[rev-vdW-DF2] GeBiSbSe4 (space group R3m), sheet, 1 layer (remark: doubtful): E_vac − E_F = 5.0 eV
[DFT-PBE] orthorhombic NiSi(001) surface (space group Pnma, No. 62), film thickness 5.5 Å: E_vac − E_F = 4.2 eV [lab value: NiSi (Pnma): work function 4.82 eV]
[DFT-PBEsol] SnHfSe4, two-dimensional structure: E_vac − E_F = 5.8 eV
[DFT-PBE] WTa2N3(10-10) surface (space group P-62m, No. 189), film thickness 4.5 Å: E_vac − E_F = 4.5 eV
[DFT-r2SCAN] PdLi3(110) surface (space group Fm-3m, No. 225): E_vac − E_F = 3.2 eV
[r²SCAN+rVV10] TiPd (space group P4/mmm), (110) surface: E_vac − E_F = 4.1 eV
[DFT-r2SCAN] Cd3SSe2 (space group Immm), (001) surface, 5.9 Å film: E_vac − E_F = 5.1 eV
[DFT-r2SCAN] BaPd2Si (space group Cmcm), (010) surface: E_vac − E_F = 3.5 eV
[DFT-PBE] graphite (C) (space group P6_3/mmc, No. 194), two-dimensional structure, 4 layers thick: E_vac − E_F = 4.1 eV [lab value: C (graphene, P63/mmc): work function 4.5 eV (monolayer, UPS)]
[DFT-PBE] HfZrN (space group Pmn21), (100) surface, 4.9 Å film: E_vac − E_F = 3.4 eV
[DFT-PBEsol] MoGeSi(110) surface (space group C2/m, No. 12), film thickness 6.0 Å: E_vac − E_F = 4.9 eV
[DFT-PBE] GaTh(111) surface (space group Cmcm, No. 63): E_vac − E_F = 3.6 eV